We ran DFT (r2SCAN) on Pt4Rh4Ru (I4/mmm) and found that its unscreened free-electron (Drude) plasma energy is 6.24 eV, its minimum unscreened plasma energy over polarizations is 6.18 eV, its −ε_1/ε_2 at 633 nm is 0.97, its solar-weighted absorptance of an optically thick sample is 18 %, its visible light transmittance of a 10 nm film is 11 % and its hyperbolic bandwidth is 0.00 eV.
We ran DFT (r2SCAN) on Cu2InGaO4 (R-3m) (1 + 1 superlattice) (remark: doubtful) and found that its m_h* (harmonic average over directions) is 2.914 m0.
We ran r2SCAN+rVV10 with HSE06 band edges on a scheelite-type CaZnF4(101)/trigonal Nd2O2Se(01-11) junction (remark: 4f levels left out) and found that its valence band step from Nd2O2Se to CaZnF4 is -4.85 eV and its conduction band step from Nd2O2Se to CaZnF4 is -0.01 eV.
When Pt2MgScBa (I-4m2) is calculated with DFT (r2SCAN), the number of electrons in occupied 5p states per Ba atom is 6.0, the centroid of the occupied Ba 5p PDOS (E_F = 0) is -13.68 eV, the number of electrons in occupied 3d states per Sc atom is 1.8, the centroid of the occupied Sc 3d PDOS (E_F = 0) is -2.47 eV, the number of electrons in occupied 5d states per Pt atom is 9.3 and the centroid of the occupied Pt 5d PDOS (E_F = 0) is -3.42 eV.
When AgNiSc2 (P4/mmm) is calculated with DFT (PBEsol), the DOS within ~0.2 eV of E_F is 0.774 states/eV per atom, the average band velocity magnitude at E_F is 4.401 10⁵ m/s, the Voigt–Reuss–Hill shear modulus is 37.17 GPa, the E_Hill is 99.42 GPa, the C11 is 155.1 GPa and the C12 is 67.52 GPa.
When Fr4KCl5 (Immm) is calculated with r2SCAN+rVV10 shifted to the HSE06 gap, the direct absorption edge (α = 1 μm⁻¹) is 5.77 eV, the calculated onset energy in excess of the band gap E_g is 0.16 eV, the direct absorption edge (α = 10 μm⁻¹) is 6.59 eV, the 589 nm absorption coefficient due to k-conserving transitions is 0.00 per μm and the ideal solar cell efficiency for a 0.5 μm thick absorber with direct absorption only is 0.0 %.
When HfCoCl6 (C2/c) is calculated with r2SCAN+U+rVV10 shifted to the HSE06 gap, the refractive index along the c axis at 589 nm is 1.90, the index of refraction for b-polarized light (589 nm) is 1.94 and the 589 nm refractive index along an indicatrix axis inclined at 3° to a is 1.94.
We ran DFT (PBE) on Ir2EuSi2 (I4/mmm) and found that its formation energy from the elements is -0.97 eV atom⁻¹.
When SrCrF4 (I4/mcm) is calculated with r2SCAN + SOC, the magnetocrystalline anisotropy constant is -0.38 MJ/m³, the magneto-crystalline anisotropy energy E_MCA is -0.21 meV per magnetic atom and the magnetization due to electron spin is 0.53 T.
We ran r2SCAN+rVV10 on Rb6Au2I3Cl (C2/m) and found that its cell volume per atom is 43.3 Å3/atom.
When positive charge carriers (holes) in Cu3K3As2 (R-3m) is calculated with r2SCAN + SOC (remark: The undoped crystal's own electrons and holes change the coefficient by 10 μV/K or more up to 10¹⁸ per cm³ at 900 K, and the second set's often at heavier doping and lower temperature too. Those values hang on the gap, and on giving electrons and holes the same relaxation time. r2SCAN usually makes a gap too narrow. HSE06 gives these bands a gap of 2.04 eV), the max. power factor/τ (T = 300 K) is 19 ×10¹⁰ W/(m K² s), the max. power factor/τ (T = 600 K) is 36 ×10¹⁰ W/(m K² s) and the max. power factor/τ (T = 900 K) is 41 ×10¹⁰ W/(m K² s).
We ran DFT (r2SCAN) on CuPd3Sr2Ge4 (P-4m2) and found that its T_c (μ* = 0.10) is 3.4 K and its T_c (μ* = 0.16) is 1.7 K.
We ran DFT (r2SCAN) on PtNi6Ca3B2 (R-3m) and found that its elastic constant C11 is 208 GPa, its elastic constant C12 is 76.9 GPa, its elastic constant C13 is 75.4 GPa, its elastic constant C33 is 241 GPa, its elastic constant C44 is 53.2 GPa and its elastic constant C14 is 8.6 GPa.
We ran r2SCAN+rVV10 on NaCl-type HoSb and found that its Re ε_r at 633 nm wavelength is 8.2 and its imaginary part of the dielectric function at 633 nm is 12.
When CdAg2SiS4 (I-42m) is calculated with DFT (r2SCAN), the G-modulus is 16.9 GPa, the elastic modulus is 46.7 GPa, the lateral contraction ratio ν is 0.38, the crystal density is 4.51 g cm⁻³, the bulk modulus is 63.9 GPa and the universal elastic anisotropy (A_U) is 0.47.
We ran DFT (r2SCAN) on Ir2CsAs2 (I4/mmm) and found that its reflectance at 450 nm is 39 %, its reflectance at 550 nm is 38 %, its reflectance at 633 nm is 32 % and its reflectance at 650 nm is 32 %.
When ordered In0.75Al0.25N (Cm) is calculated with DFT (r2SCAN), the compression modulus is 154 GPa.
We ran DFT (r2SCAN) on Sn3Rh4Ca2Ge (P-4m2) and found that its compression modulus is 109 GPa.
We ran vdW-DF-cx on alpha-CdSO4 and found that its unit-cell parameter a is 6.565 angstrom, its lattice parameter b is 4.707 angstrom and its lattice parameter c is 4.740 angstrom. In the lab, it shows a = 6.558, b = 4.698, c = 4.719 Å (diffraction, on the paper's own axes).
We ran r2SCAN+U on HfV2O6 (P42/mnm) and found that its G-modulus is 116 GPa and its elastic modulus is 300 GPa.
When Sr2Pt6SiP (R-3m) is calculated with DFT (r2SCAN), the (ρλ)_max (worst transport axis) is 46.5 ×10⁻¹⁶ Ω m².
When WOs3K2O12 (Cm) is calculated with DFT (r2SCAN), the magnitude of the Os spin magnetic moment with spin-orbit coupling is 0.87 μB.
We ran DFT (r2SCAN) on Al7Pd2Hf3 (R-3m) and found that its DOS at the Fermi level (SOC included) is 0.26 per eV per atom.
We ran r2SCAN+U on NbMnLaSrO6 (Pc) and found that its energy above the ground-state hull is 0.0 meV per atom and its crystal density is 5.90 g cm⁻³.